DFT results

At the r²SCAN+U+rVV10 level, O3-NiO₂ (remark: without LO-TO splitting) shows a top zone-centre optical mode of 693 1/cm.

At the SevenNet-l3i5 (machine-learned potential) level, the chromium zinc tin oxide CrZnSn₂O₆ (space group R3) (remark: without LO-TO splitting) shows a top zone-centre optical mode of 543 1/cm.

At the PET-OMat-S (machine-learned potential) level, ScMnPb intermetallic (space group Pnma) (remark: without LO-TO splitting) shows a top zone-centre optical mode of 194 1/cm.

At the PBEsol level, ordered Mg₀.₇₅Zn₀.₂₅S (space group P-43m) (remark: without LO-TO splitting) shows a top zone-centre optical mode of 340 1/cm.

According to PBEsol, Y₂Rh₆BC (space group Fm-3m) (remark: without LO-TO splitting) has a top zone-centre optical mode of 650 1/cm.

At the r²SCAN+D3(BJ) level, the titanium tin selenide TiSn₃Se₈ (space group P2/m) (uniaxial [100] strain of +1.2%) (remark: without LO-TO splitting) shows a top zone-centre optical mode of 274 1/cm.

At the PBEsol level, the zirconium titanium copper oxide ZrTi₂CuO (space group I4/mcm) (remark: without LO-TO splitting) shows a top zone-centre optical mode of 600 1/cm.

According to PET-OMat-S (machine-learned potential), the sodium tin cadmium telluride Na₂SnCd₂Te₄ (space group C2/m) (remark: without LO-TO splitting) has a top zone-centre optical mode of 158 1/cm.

According to vdW-DF2, rock-salt BaO (space group Fm-3m) (remark: without LO-TO splitting) has a top zone-centre optical mode of 114 1/cm. Experimentally, BaO (Fm-3m) has a highest zone-centre phonon of 146 cm⁻¹ (infrared TO mode).

At the rVV10 level, NOCl (space group P2₁/c) (under 2 GPa) (remark: without LO-TO splitting) shows a top zone-centre optical mode of 1905 1/cm.

At the r²SCAN level, the bismuth gallium oxide BiGaO₃ (space group R3c) (remark: without LO-TO splitting) shows a top zone-centre optical mode of 690 1/cm.

According to PBEsol, Sc7AlN8 (space group I4/mmm) (remark: without LO-TO splitting) has a top zone-centre optical mode of 657 1/cm.

At the PBEsol level, Ba₂Cu₂ZnO₂S₂ (space group I4/mmm) (remark: without LO-TO splitting) shows a top zone-centre optical mode of 477 1/cm.

At the MACE-MPA-0 (machine-learned potential) level, Ba₄Co intermetallic (space group Fdd2) (remark: without LO-TO splitting) shows a top zone-centre optical mode of 93 1/cm.

At the r²SCAN level, the iridium sulfide Ir₂S₃ (space group Pbcn) (remark: without LO-TO splitting) shows a top zone-centre optical mode of 471 1/cm.

At the PET-OMat-S (machine-learned potential) level, Fe₄CoNi₃ intermetallic (space group P4/mmm) (remark: without LO-TO splitting) shows a top zone-centre optical mode of 287 1/cm.

According to PBEsol, Hf₂NiGa₃ intermetallic (space group R-3m) (remark: without LO-TO splitting) has a top zone-centre optical mode of 309 1/cm.

According to r²SCAN+U, YTiSi2O7 (space group C2) (remark: without LO-TO splitting) has a top zone-centre optical mode of 1043 1/cm.

At the PET-OMat-S (machine-learned potential) level, the barium tin arsenide Ba₄Sn₂As₅ (space group P2/m) (remark: without LO-TO splitting) shows a top zone-centre optical mode of 181 1/cm.

At the PBEsol level, the lithium mercury nitride Li₄HgN₂ (space group R-3m) (remark: without LO-TO splitting) shows a top zone-centre optical mode of 643 1/cm.

According to r²SCAN, CdZn₄S₄Se (space group R3m) (remark: without LO-TO splitting) has a top zone-centre optical mode of 336 1/cm.

At the r²SCAN level, the lanthanum tungsten nitride LaWN₃ (space group Amm2) (remark: has imaginary modes; without LO-TO splitting) shows a top zone-centre optical mode of 956 1/cm.

At the PBEsol level, GeSi6C (space group P3m1) (+1.5% biaxial strain in the (0001) plane) (remark: without LO-TO splitting) shows a top zone-centre optical mode of 626 1/cm.

According to r²SCAN, La₂Ni₃ intermetallic (space group Cmce) (remark: without LO-TO splitting) has a top zone-centre optical mode of 232 1/cm.